Simulation summary

CuAl2O4 (space group Cm) / r²SCAN / density 4.59 g/cm³ [observed: CuAl2O4 (Fd-3m): density 4532 kg/m³ (293 K)]
ScTaP2 (space group R3m) / r²SCAN / mean Bader charge (Sc) 1.64 e / mean Bader charge (Ta) 1.45 e / mean Bader charge (P) -1.55 e
PtCo₄Ni₃ (space group Pmm2) / HSE06 (remark: doubtful: the cells may be in different spin or electronic states, so their differences needn't come from the stated change) / density of states within about 0.2 eV of the Fermi level 0.335 states/eV per atom / spin polarisation near the Fermi level -35.39 % / largest spin moment on one atom 2.242 μB
Sr₂ZnMoO₆ (space group I4/m), (101) slab, a half layer of Zn termination above O, from the bulk band edges / HSE06 / surface ionization energy 6.0 eV
Sc6Al2N (space group Fm-3m) / r²SCAN / electrons per atom (filled shells, Sc 3d) 1.8 / band centre from the Fermi level (filled shells, Sc 3d) -1.71 eV / electrons per atom (filled shells, Al 3p) 2.8 / band centre from the Fermi level (filled shells, Al 3p) -1.96 eV / electrons per atom (filled shells, N 2p) 4.2 / band centre from the Fermi level (filled shells, N 2p) -4.81 eV
CoBe₃ (space group I4/mmm) / r²SCAN / mean interband ε2 from 800 to 2500 nm 13
Sm₃MnAlS₇ (space group P6₃), evaluated at temperature T = 600 K / r²SCAN / frequency below which heat is carried (50%) 36 cm-1 / frequency below which heat is carried (90%) 75 cm-1
ε-GaSe / vdW-DF3-opt2 / volume 25 Å³ per atom [observed: volume 24.14 Å³/atom (diffraction)]
ThB₁₂H₁₂ (space group Cc) / r²SCAN / sizes of spin moments (with spin-orbit coupling, Th) 0.47 μB
CmO(OH) (space group P21/m) / HSE06 / computed band gap 4.5 eV
SrCa₂WO₆ (space group R3) / r²SCAN / highest phonon frequency 791 cm-1 / highest longitudinal phonon frequency at gamma 786 cm-1 / mean phonon frequency 329 cm-1 / Debye temperature of the mean phonon frequency 632 K / widest phonon gap 65 cm-1 / zero point energy 61.3 meV/atom
chalcopyrite BeSnAs2 (space group I-42d) / HSE06 / computed least direct gap 1.55 eV / computed band gap with spin-orbit coupling 1.21 eV / computed least direct gap with spin-orbit coupling 1.42 eV
MgCdS₂ (space group P4̄m2) / AMSET without the carriers' screening of phonons (r²SCAN's bands fitted to HSE06's, with spin-orbit coupling) / share of polar phonons in the pure crystal's scattering of electrons at 600 K 95 % / ratio of the best axis's peak power factor with electrons at 600 K by AMSET to the worst axis's at that doping 1.0 / peak power factor with electrons at 600 K by AMSET along the best axis 3.0 μW/(cm K²) / conductivity with 10¹⁹ electrons per cm³ at 600 K by AMSET 60 S/cm / mobility with 10¹⁹ electrons per cm³ at 600 K by AMSET 37 cm²/(V s)
CoPdGe₄ (space group R3̄m) / r²SCAN / permittivity at 633 nm (ε1) -1.8 / permittivity at 633 nm (ε2) 19
C₆H₁₆Br₆N₄O₄Re (space group P1̄) / r²SCAN+rVV10 / gap slope with pressure -54.8 meV/GPa / computed gap slope with log volume 0.90 eV / computed least direct gap slope with log volume -1.01 eV / log moment slope with log volume 0.03 / hydrostatic bulk modulus 16.4 GPa
CrNi₂Pt₉ (space group P4/mmm) / r²SCAN / net magnetic moment 0.0 μB per atom
L21 Cu₂ZrIn, (111) slab, Cu termination above Zr and, on the other side, In termination above Cu / r²SCAN / mean surface energy 1.71 J/m² / mean tensile surface stress averaged over directions 2.2 N/m
LaYTa₂O₈ (space group C2), Nb(Ta) defect (site 1 of 2), 1-in-4 replacement / SCAN (remark: doubtful: it includes the strain energy of another functional's geometry) / substitution energy 1.0 eV
CsInSnBr₄ (space group I4mm) / r²SCAN+rVV10 / quadrupole coupling size (In) 246 MHz / highest NQR line (In) 41.0 MHz / field gradient Vzz (Sn) -2.01 ×10²¹ V/m² / field gradient's asymmetry (Sn) 0.00
Y2ScAg2 (space group P4/mbm) / r²SCAN / mean Bader charge (Y) 1.53 e / mean Bader charge (Sc) 0.84 e / mean Bader charge (Ag) -1.95 e
CaPd₁₀P₃ (space group Fm3̄m) / r²SCAN / mean Bader charge (Ca) 1.41 e / mean Bader charge (Pd) -0.14 e / mean Bader charge (P) 0.01 e
Ca₂HfS₄ (space group Pbam), keeping the Sr₂HfS₄ lattice / HSE06 / computed band gap 2.6 eV
Ba₂Cu₃O₅ (space group Cmmm) / r²SCAN+U / bulk modulus 105 GPa
CdRuF₆ (space group R3̄) / PBEsol / bulk modulus 21 GPa